Simulation summary

Crystal & Symmetry & Method & Maximum fraction of atoms other than O and H dissolved or released as gas at pH 14 between 0.6 and 1.5 V [%] & Volume of oxygen-bearing solid products relative to the original volume at the maximum Pourbaix decomposition energy (pH 14, 0.6 to 1.5 V) & Worst-case Pourbaix instability (pH = 14, E = 0.6 to 1.5 V) [eV per atom] \\
\hline
Tl2NiMn2O6 & R-3 & a Pourbaix diagram (r2SCAN+rVV10, with tabulated energies of ions and oxides) & 80 & 0.4 & 0.40 \\